We ran DFT (r2SCAN) on NaMgZnAlS4 [P-42c] and found that its magnetic moment per atom is 0.0 μB/atom.
We ran DFT (r2SCAN) on TaMnRuRh [F-43m] and found that its magnetic moment per atom is 1.2 μB/atom.
We ran DFT (r2SCAN) on Ti5NbC3 [C2/m] and found that its G-modulus is 119 GPa and its modulus of elasticity in tension is 298 GPa.
When ScTi2 [P-62m] is calculated with DFT (r2SCAN), the average Sc Bader charge is 1.06 e and the average Ti Bader charge is -0.53 e.
We ran DFT (r2SCAN) on BeGaBO4 [I2_12_12_1] and found that its G-modulus is 101 GPa and its modulus of elasticity in tension is 262 GPa.
When C24H42Br2N2S2Si2 [P-1] is calculated with hybrid DFT (HSE06), the theoretical energy band gap is 3.4 eV.
When Ti3Mo3Ge2Si [P-62m] (+2% uniaxial strain along [0001], other dimensions held) is calculated with PET-MAD-S 1.6 (machine-learned potential), the lowest zone-center optical phonon frequency (negative if imaginary) is 110.4 cm^-1.
We ran DFT (r2SCAN) on ScRuAuZn [Pmmm] and found that its real part of the dielectric function at 633 nm is -3.4 and its imaginary part of the dielectric function at 633 nm is 25.
When ZnP [Pbca] is calculated with DFT (r2SCAN), the highest polar LO phonon frequency is 329 cm^-1.
We ran r2SCAN+U on CoV3O8 [P1] and found that its highest phonon frequency ω_max is 1012 cm^-1 and its maximum ω_LO(Γ) is 993 cm^-1.
We ran DFT (r2SCAN) on HfTi3As4 [P3m1] and found that its elastic constant C11 is 198 GPa, its elastic constant C12 is 80.1 GPa, its elastic constant C13 is 94.3 GPa, its elastic constant C33 is 218 GPa, its elastic constant C44 is 120 GPa and its elastic constant C14 is -2.8 GPa.
We ran r2SCAN+rVV10 on Sc2TeS2 [Immm] and found that its theoretical energy band gap is 1.0 eV.
When PbSiC [Cm] is calculated with hybrid DFT (HSE06), the theoretical energy band gap is 0.0 eV.
When CB electrons in AgZn2GaTe4 [I-42m] is calculated with r2SCAN + spin-orbit coupling, the thermoelectric power (TEP) at 300 K with doping of 1e+18 per cubic centimetre is -205 μV/K, the thermoelectric power (TEP) at 300 K with doping of 1e+19 per cubic centimetre is -69 μV/K and the thermoelectric power (TEP) at 300 K with doping of 1e+20 per cubic centimetre is -53 μV/K.
When LaRh4Sn6 [I-42m] is calculated with DFT (r2SCAN), the density of states at the Fermi level is 0.34 per eV per atom.
We ran r2SCAN+rVV10 with HSE06 band edges on orthorhombic GaO2H (100) with a NaCl-type TmN (100) overlayer (remark: 4f levels left out) and found that its valence band offset of TmN with respect to GaO2H is 4.21 eV and its conduction band offset of TmN with respect to GaO2H is -0.377 eV.
When Ti2PtAg [P4/mmm] is calculated with DFT (PBEsol), the enthalpy of formation is -0.4 eV per atom.
When Bi2FeO5 [I4_1/a] is calculated with r2SCAN+U+rVV10, the enthalpy of formation is -1.4 eV per atom.
Measurements on unstrained MnNi3 (ordered fcc, Pm-3m) find a band gap of 0 eV (metallic, no gap). We ran hybrid DFT (HSE06) on L12 MnNi3 [Pm-3m] (-1% uniaxial strain along [110]) and found that its theoretical energy band gap is 0.0 eV.
When GdZrO4 [C2/m] is calculated with DFT (r2SCAN), the magnetic moment per atom is 0.0 μB/atom.
When Sc2O3 (Ia-3) is measured, the band gap is 6.3 eV. When monoclinic scandium(III) oxide is calculated with DD-RSH-CAM, the theoretical energy band gap is 6.4 eV.
When K2Ni3F8 [C2/m] (at 300 K) is calculated with r2SCAN+U, the lattice thermal conductivity along the a axis within a single 100 nm grain is 1.7 W m-1 K-1, the grain-interior phonon thermal conductivity parallel to b at 100 nm grain size is 2.6 W m-1 K-1 and the lattice thermal conductivity κ_L of an individual 100 nm crystallite along the c axis is 2.9 W m-1 K-1.
We ran DFT (r2SCAN) on PuRh2Si2 [I4/mmm] and found that its Pu 6d projected DOS at the Fermi level (states/eV per Pu atom) is 0.40, its Pu 5f projected DOS at the Fermi level (states/eV per Pu atom) is 1.37, its Rh 4d projected DOS at the Fermi level (states/eV per Rh atom) is 0.19 and its Si 3p projected DOS at the Fermi level (states/eV per Si atom) is 0.14.
We ran DFT (r2SCAN) on In2AlTe4 [I-42m] (remark: doubtful: it relaxed to a cell whose proportions differ from the given one's by over 8%) and found that its lowest zone-center optical phonon frequency (negative if imaginary) is -46.71 cm^-1.